{"formula": "Ru2NiSi", "sg": "P4/mmm", "xc": "r2SCAN", "bare Drude plasma energy [eV]": 4.75, "smallest principal value of unscreened ħω_p [eV]": 4.68, "lowest plasmon energy [eV]": 21.42, "localized surface plasmon resonance quality factor −ε1/ε2 at 633 nm": 0.11, "percentage of solar radiation absorbed by an opaque slab [%]": 39, "VLT (10 nm film) [%]": 21}
{"formula": "Y2Ir3PdSi4", "sg": "P-4m2", "xc": "r2SCAN", "bare Drude plasma energy [eV]": 4.07, "smallest principal value of unscreened ħω_p [eV]": 2.29, "lowest plasmon energy [eV]": 19.24, "localized surface plasmon resonance quality factor −ε1/ε2 at 633 nm": 0.46, "percentage of solar radiation absorbed by an opaque slab [%]": 41, "VLT (10 nm film) [%]": 34}
{"formula": "Ag2Te2S", "sg": "C2/m", "xc": "r²SCAN+rVV10", "bare Drude plasma energy [eV]": 3.26, "smallest principal value of unscreened ħω_p [eV]": 2.65, "percentage of solar radiation absorbed by an opaque slab [%]": 60, "average interband ε₂ between 800 and 2500 nm": 9.0}
{"formula": "LaPd5P", "sg": "P4/mmm", "xc": "r2SCAN", "bare Drude plasma energy [eV]": 3.42, "smallest principal value of unscreened ħω_p [eV]": 3.29, "lowest plasmon energy [eV]": 21.54, "percentage of solar radiation absorbed by an opaque slab [%]": 49, "VLT (10 nm film) [%]": 22, "spectral extent of optical hyperbolicity [eV]": 0.00}
{"formula": "Rh5Pt4", "sg": "I4/mmm", "xc": "r2SCAN", "bare Drude plasma energy [eV]": 7.31, "smallest principal value of unscreened ħω_p [eV]": 7.20, "localized surface plasmon resonance quality factor −ε1/ε2 at 633 nm": 1.0, "percentage of solar radiation absorbed by an opaque slab [%]": 18, "VLT (10 nm film) [%]": 12, "spectral extent of optical hyperbolicity [eV]": 0.00}
{"formula": "CuTi4S8", "sg": "F-43m", "xc": "r2SCAN", "bare Drude plasma energy [eV]": 2.06, "lowest plasmon energy [eV]": 20.44, "percentage of solar radiation absorbed by an opaque slab [%]": 64, "VLT (10 nm film) [%]": 42, "average interband ε₂ between 800 and 2500 nm": 8.5}
{"formula": "ScMgZn2", "sg": "Fm-3m", "xc": "r2SCAN", "bare Drude plasma energy [eV]": 5.65, "lowest plasmon energy [eV]": 13.01, "localized surface plasmon resonance quality factor −ε1/ε2 at 633 nm": 0.22, "percentage of solar radiation absorbed by an opaque slab [%]": 41, "VLT (10 nm film) [%]": 36, "average interband ε₂ between 800 and 2500 nm": 23}
{"formula": "Er5Pt2Bi", "sg": "I4/mcm", "xc": "r2SCAN", "bare Drude plasma energy [eV]": 1.98, "smallest principal value of unscreened ħω_p [eV]": 1.91, "lowest plasmon energy [eV]": 13.68, "localized surface plasmon resonance quality factor −ε1/ε2 at 633 nm": 0.17, "percentage of solar radiation absorbed by an opaque slab [%]": 47, "VLT (10 nm film) [%]": 37}
{"formula": "ordered In0.6Ga0.4", "sg": "P4/mbm", "xc": "r2SCAN", "bare Drude plasma energy [eV]": 7.91, "smallest principal value of unscreened ħω_p [eV]": 7.46, "lowest plasmon energy [eV]": 11.87, "localized surface plasmon resonance quality factor −ε1/ε2 at 633 nm": 2.2, "percentage of solar radiation absorbed by an opaque slab [%]": 11, "VLT (10 nm film) [%]": 13}
{"formula": "W3NiP4", "sg": "Pm", "xc": "r2SCAN", "bare Drude plasma energy [eV]": 2.57, "smallest principal value of unscreened ħω_p [eV]": 2.20, "lowest plasmon energy [eV]": 22.83, "percentage of solar radiation absorbed by an opaque slab [%]": 48, "VLT (10 nm film) [%]": 22, "spectral extent of optical hyperbolicity [eV]": 0.00}
{"formula": "La2Pd4GaSn", "sg": "P-3m1", "xc": "r2SCAN", "bare Drude plasma energy [eV]": 4.61, "smallest principal value of unscreened ħω_p [eV]": 2.68, "lowest plasmon energy [eV]": 11.77, "localized surface plasmon resonance quality factor −ε1/ε2 at 633 nm": 0.38, "percentage of solar radiation absorbed by an opaque slab [%]": 41, "VLT (10 nm film) [%]": 49}
{"formula": "Sc3Zr3MnAs2", "sg": "P-62m", "xc": "r2SCAN", "bare Drude plasma energy [eV]": 1.98, "smallest principal value of unscreened ħω_p [eV]": 1.41, "lowest plasmon energy [eV]": 16.64, "percentage of solar radiation absorbed by an opaque slab [%]": 46, "VLT (10 nm film) [%]": 26, "spectral extent of optical hyperbolicity [eV]": 0.00}
{"formula": "ordered Ta0.5Nb2.5W", "sg": "I4/mmm", "xc": "r2SCAN", "bare Drude plasma energy [eV]": 7.68, "smallest principal value of unscreened ħω_p [eV]": 7.14, "lowest plasmon energy [eV]": 11.66, "localized surface plasmon resonance quality factor −ε1/ε2 at 633 nm": 0.07, "percentage of solar radiation absorbed by an opaque slab [%]": 33, "VLT (10 nm film) [%]": 20}
{"formula": "BaAgTe2Se4", "sg": "I-42m", "xc": "r²SCAN+rVV10", "bare Drude plasma energy [eV]": 4.12, "smallest principal value of unscreened ħω_p [eV]": 1.90, "lowest plasmon energy [eV]": 14.27, "localized surface plasmon resonance quality factor −ε1/ε2 at 633 nm": 0.24, "percentage of solar radiation absorbed by an opaque slab [%]": 52, "VLT (10 nm film) [%]": 54}
{"formula": "CaBe2Ge2-type SrPd2Sb2", "xc": "r2SCAN", "bare Drude plasma energy [eV]": 4.07, "smallest principal value of unscreened ħω_p [eV]": 2.57, "lowest plasmon energy [eV]": 13.43, "localized surface plasmon resonance quality factor −ε1/ε2 at 633 nm": 0.87, "percentage of solar radiation absorbed by an opaque slab [%]": 39, "VLT (10 nm film) [%]": 57}
{"formula": "Y4GaSbTe2", "sg": "P2/m", "xc": "r²SCAN+rVV10", "bare Drude plasma energy [eV]": 2.12, "smallest principal value of unscreened ħω_p [eV]": 1.96, "lowest plasmon energy [eV]": 15.15, "percentage of solar radiation absorbed by an opaque slab [%]": 60, "VLT (10 nm film) [%]": 46, "spectral extent of optical hyperbolicity [eV]": 0.00}
{"formula": "NiIn6", "sg": "P4/mmm", "xc": "r2SCAN", "bare Drude plasma energy [eV]": 7.41, "smallest principal value of unscreened ħω_p [eV]": 7.10, "lowest plasmon energy [eV]": 11.57, "localized surface plasmon resonance quality factor −ε1/ε2 at 633 nm": 1.1, "percentage of solar radiation absorbed by an opaque slab [%]": 17, "VLT (10 nm film) [%]": 15}
{"formula": "RhCuZnGa", "sg": "Pmmm", "xc": "r2SCAN", "bare Drude plasma energy [eV]": 6.38, "smallest principal value of unscreened ħω_p [eV]": 5.70, "lowest plasmon energy [eV]": 16.46, "localized surface plasmon resonance quality factor −ε1/ε2 at 633 nm": 0.62, "percentage of solar radiation absorbed by an opaque slab [%]": 37, "VLT (10 nm film) [%]": 48}
{"formula": "AuSn5P4", "sg": "I4/mmm", "xc": "r2SCAN", "bare Drude plasma energy [eV]": 6.86, "smallest principal value of unscreened ħω_p [eV]": 4.71, "lowest plasmon energy [eV]": 15.92, "localized surface plasmon resonance quality factor −ε1/ε2 at 633 nm": 0.47, "percentage of solar radiation absorbed by an opaque slab [%]": 27, "VLT (10 nm film) [%]": 13}
{"formula": "MgMnNi4", "sg": "F-43m", "xc": "r2SCAN", "bare Drude plasma energy [eV]": 4.46, "lowest plasmon energy [eV]": 11.58, "localized surface plasmon resonance quality factor −ε1/ε2 at 633 nm": 0.57, "percentage of solar radiation absorbed by an opaque slab [%]": 33, "VLT (10 nm film) [%]": 28, "average interband ε₂ between 800 and 2500 nm": 53}
{"formula": "La3Sb2Te", "sg": "Immm", "xc": "r²SCAN+rVV10", "bare Drude plasma energy [eV]": 3.42, "smallest principal value of unscreened ħω_p [eV]": 3.36, "lowest plasmon energy [eV]": 1.03, "transparency window width above the plasmon energy [eV]": 0.39, "percentage of solar radiation absorbed by an opaque slab [%]": 64, "VLT (10 nm film) [%]": 43}
{"formula": "LaSc2In2", "sg": "P4/mbm", "xc": "r2SCAN", "bare Drude plasma energy [eV]": 2.87, "smallest principal value of unscreened ħω_p [eV]": 2.07, "lowest plasmon energy [eV]": 12.14, "localized surface plasmon resonance quality factor −ε1/ε2 at 633 nm": 0.07, "percentage of solar radiation absorbed by an opaque slab [%]": 45, "VLT (10 nm film) [%]": 27}
{"formula": "Ca4Ir8P7", "sg": "P2_1/m", "xc": "r2SCAN", "bare Drude plasma energy [eV]": 2.30, "smallest principal value of unscreened ħω_p [eV]": 1.37, "lowest plasmon energy [eV]": 20.39, "percentage of solar radiation absorbed by an opaque slab [%]": 51, "VLT (10 nm film) [%]": 29, "spectral extent of optical hyperbolicity [eV]": 0.00}
{"formula": "4Ha-niobium(IV) selenide", "xc": "r²SCAN+rVV10", "bare Drude plasma energy [eV]": 1.42, "smallest principal value of unscreened ħω_p [eV]": 0.92, "lowest plasmon energy [eV]": 20.80, "percentage of solar radiation absorbed by an opaque slab [%]": 66, "VLT (10 nm film) [%]": 46, "spectral extent of optical hyperbolicity [eV]": 0.00, "experiment": "NbSe2 (P63/mmc): plasma energy = 2.71 eV (in the basal plane, from the integrated optical conductivity, on a single crystal)"}
{"formula": "Hf3Ni", "sg": "Pm-3n", "xc": "r2SCAN", "bare Drude plasma energy [eV]": 4.19, "lowest plasmon energy [eV]": 16.11, "localized surface plasmon resonance quality factor −ε1/ε2 at 633 nm": 0.28, "percentage of solar radiation absorbed by an opaque slab [%]": 36, "VLT (10 nm film) [%]": 17, "average interband ε₂ between 800 and 2500 nm": 43}
{"formula": "YFeCo", "sg": "Imma", "xc": "r2SCAN", "bare Drude plasma energy [eV]": 3.46, "smallest principal value of unscreened ħω_p [eV]": 3.27, "lowest plasmon energy [eV]": 13.99, "localized surface plasmon resonance quality factor −ε1/ε2 at 633 nm": 0.12, "percentage of solar radiation absorbed by an opaque slab [%]": 41, "VLT (10 nm film) [%]": 21}
{"formula": "Sr2PdPt", "sg": "P4/mmm", "xc": "r2SCAN", "bare Drude plasma energy [eV]": 2.90, "smallest principal value of unscreened ħω_p [eV]": 2.68, "lowest plasmon energy [eV]": 10.10, "localized surface plasmon resonance quality factor −ε1/ε2 at 633 nm": 0.41, "percentage of solar radiation absorbed by an opaque slab [%]": 43, "VLT (10 nm film) [%]": 33}
{"formula": "TiRhPdCu", "sg": "Pmmm", "xc": "r2SCAN", "bare Drude plasma energy [eV]": 2.76, "smallest principal value of unscreened ħω_p [eV]": 2.46, "lowest plasmon energy [eV]": 8.89, "percentage of solar radiation absorbed by an opaque slab [%]": 38, "VLT (10 nm film) [%]": 7, "spectral extent of optical hyperbolicity [eV]": 0.00}
{"formula": "La2PtZn5", "sg": "Cmcm", "xc": "r2SCAN", "bare Drude plasma energy [eV]": 3.10, "smallest principal value of unscreened ħω_p [eV]": 2.40, "lowest plasmon energy [eV]": 12.70, "localized surface plasmon resonance quality factor −ε1/ε2 at 633 nm": 0.63, "percentage of solar radiation absorbed by an opaque slab [%]": 33, "VLT (10 nm film) [%]": 30}
{"formula": "Heusler Pd2MnGe", "sg": "Fm-3m", "xc": "r2SCAN", "bare Drude plasma energy [eV]": 6.42, "lowest plasmon energy [eV]": 13.33, "localized surface plasmon resonance quality factor −ε1/ε2 at 633 nm": 0.31, "percentage of solar radiation absorbed by an opaque slab [%]": 40, "VLT (10 nm film) [%]": 48, "average interband ε₂ between 800 and 2500 nm": 17}
{"formula": "Sc5RuIr4", "sg": "P4/mmm", "xc": "r2SCAN", "bare Drude plasma energy [eV]": 4.58, "smallest principal value of unscreened ħω_p [eV]": 4.30, "lowest plasmon energy [eV]": 11.70, "localized surface plasmon resonance quality factor −ε1/ε2 at 633 nm": 0.74, "percentage of solar radiation absorbed by an opaque slab [%]": 38, "VLT (10 nm film) [%]": 41}
{"formula": "Ni2RhPd", "sg": "I4/mmm", "xc": "r2SCAN", "bare Drude plasma energy [eV]": 6.33, "smallest principal value of unscreened ħω_p [eV]": 5.80, "localized surface plasmon resonance quality factor −ε1/ε2 at 633 nm": 0.78, "percentage of solar radiation absorbed by an opaque slab [%]": 25, "VLT (10 nm film) [%]": 17, "spectral extent of optical hyperbolicity [eV]": 0.00}